Computed values

crystal  space group  system  functional  remark  result  experiment
CaF2  Fm-3m  +1.5% biaxial strain in the (110) plane  r²SCAN  -  calculated bandgap energy 7.9 eV  unstrained CaF2 (Fm-3m): band gap 12.6 eV
Cu₂HgSiTe₂Se₂  C2  -  a learned potential, on slabs that it relaxed and DFT didn't  -  weighted surface energy ⟨γ⟩ from the Wulff construction (slabs optimised with an ML potential, not with DFT) 0.48 J/m²; surface area share of the dominant form in the equilibrium morphology (slabs relaxed by ML potential, not DFT) 26 %; flatness of the Wulff polyhedron based on surface slabs relaxed only with a machine-learned force field 1.303; equilibrium morphology elongation (slabs optimised with an ML potential, not with DFT) 1.02; equilibrium morphology sphericity (slabs optimised by ML potential, not by DFT) 0.92  -
FeB  Cmcm  -  vdW-DF2  -  minimum optical phonon frequency ω_min at the Γ point (imaginary modes negative) 204.0 cm-1  -
ordered Mg₀.₅Zn₀.₅SiP₂  I4̄  -  r2SCAN+SOC  -  900 K thermoelectric power (TEP) without doping -338 uV/K  -
Mg₂FeTeO₆  P1  -  r2SCAN+U  -  C24 -7.1 GPa; C25 4.7 GPa; C26 -2.6 GPa; C34 -1.2 GPa; C35 6.6 GPa; C36 -3.6 GPa  -
MgWRh₂  P4/mmm  -  GGA-PBEsol  without LO-TO splitting  highest-frequency Γ mode without LO–TO splitting 291 cm-1  -
CaIn₂Bi₂  I4/mmm  -  r2SCAN+rVV10  -  In 5s orbital occupancy per atom 1.3; EF-referenced center of mass of the occupied In 5s partial DOS -4.85 eV; In 5p orbital occupancy per atom 1.7; Bi 6s orbital occupancy per atom 1.8; EF-referenced center of mass of the occupied Bi 6s partial DOS -10.65 eV; Bi 6p orbital occupancy per atom 3.7  -
Zr₅InPb₃  P6₃/mcm  -  r²SCAN  -  rate of change of the top mode's frequency with pressure 3.4 cm-1/GPa; Grueneisen coefficient of the highest-lying vibrational mode 1.51; minimum of −∂ln ωi/∂ln V over modes with ωi ≥ 50 cm-1 0.9; bulk modulus (K) 104 GPa  -
Nb₂IrSi₂  P4/mbm  -  r²SCAN  -  N_4d(EF) of Nb in states/(eV·Nb atom) 1.65; N_5d(EF) of Ir in states/(eV·Ir atom) 0.70; N_3p(EF) of Si in states/(eV·Si atom) 0.11  -
GaAlP2  P-4m2  P vacancy, in the growth that favours it most  r2SCAN with HSE06 band edges  further charges may be stable  ΔHf (EF = E_VBM + Eg/2) 2.84 eV  -
La₂Pt₂Zn₃  C2/m  -  r²SCAN  -  E_form -0.8 eV per atom  -
Sr₃Ga₄  Immm  -  r²SCAN  -  cell volume per atom 29 Å³/atom  -
Zr2Ni2GaBi  I-42d  -  r²SCAN  -  vibrational frequency with the highest IR intensity 242 cm-1; infrared intensity IIR of the strongest IR-active phonon 504 km/mol; ΣI_IR 1789 km/mol; highest polar longitudinal optical phonon frequency 261 cm-1  -
linnaeite (cobalt(II,III) sulfide)  -  -  r2SCAN0  in its own antiferromagnetic order  net magnetization 0.0 μ_B/atom  -
BaCo₆As₄ (101)  I4/mmm  3.7 Å slab  GGA-PBEsol  doubtful  mean nearest-neighbour (NN) spacing 2.364 Å; film thickness measured between the outermost atomic centers 4.590 Å; minimum distance between any two atoms 2.219 Å  -
AlBN₂  P3m1  (0001) plane strained biaxially by +1.5%, remaining dimensions unchanged  GGA-PBEsol  -  strain energy 6.412 meV atom⁻¹; mean in-plane normal stress in the tension-positive convention 8.363 GPa  -
Sr2PdPt  R3m  -  GGA-PBEsol  -  cell volume per atom 32 Å³/atom  -
Sc₆Mg₅Ag  Cmmm  -  r²SCAN  -  average Bader volume of Sc 16.9 Å^3; average Bader volume of Mg 25.2 Å^3; average Bader volume of Ag 39.6 Å^3  -
Sr₄CuAg₃Zn₂  Cm  -  r²SCAN  -  shortest Sr–X distance (X in the first shell) 3.221 Å; longest Sr–neighbour distance in the first coordination sphere 4.020 Å  -
amorphous Si74Ca26 oxide  -  -  r2SCAN with HSE06's shift  a learned potential made the glass  calculated optical band gap Eg from the Tauc plot 6.554 eV; index of refraction at 633 nm 1.552  -
(In₂O₃)₀.₆(SiO₂)₀.₄ glass  -  -  r2SCAN+rVV10  a learned potential made the glass  ρ 5.80 g/cm³  -
CdZn₂Se₂Te  P3m1  -  r2SCAN+rVV10  -  calculated bandgap energy 1.0 eV  -
Ce3GeO8  I-42m  -  r²SCAN  -  mass density 6.58 g/cm³; E_hull (compound itself excluded from the hull) 54 meV atom⁻¹; cohesive energy Ec 6.40 eV per atom  -
D019 yttrium trialuminide  -  -  r2SCAN0  -  unit-cell edge length a 6.257 Å; cell length c 4.617 Å  a = 6.276, c = 4.582 Å
ordered Mg₀.₇₅Cd₀.₂₅O (313̄)  Cm  -  r²SCAN  -  surface energy per unit area 1.3 J/m²  -
VRhB3  Cmcm  -  r²SCAN  -  calculated bandgap energy 0.0 eV  -
CaGaSn₂  I4/mmm  -  r²SCAN  -  E_form -0.3 eV per atom  -
Pca21 ZrO2(210) on P-6m2 WN(0001)  -  -  r2SCAN+rVV10  an idealized interface; this method failed its lab check  inverse interfacial capacitance density in the static limit -1.8 m²/F; added EOT (electronic + ionic response) -0.6 Å  -
Ag2BiGeTe4  I-42m  -  r2SCAN+rVV10  -  E_form 0.0 eV per atom  -
PtPdAg4  Pmmm  -  HSE  without LO-TO splitting  highest-frequency Γ mode without LO–TO splitting 175 cm-1  -
In2P3N7  P-421m  (101) surface  r²SCAN  -  surface energy per unit area 1.3 J/m²  -
Cs₂PtO₂  I4/mmm  -  r2SCAN+rVV10  -  nearest-neighbour Pt–O distance 1.84 Å; nearest-neighbour Cs–O distance 3.02 Å  -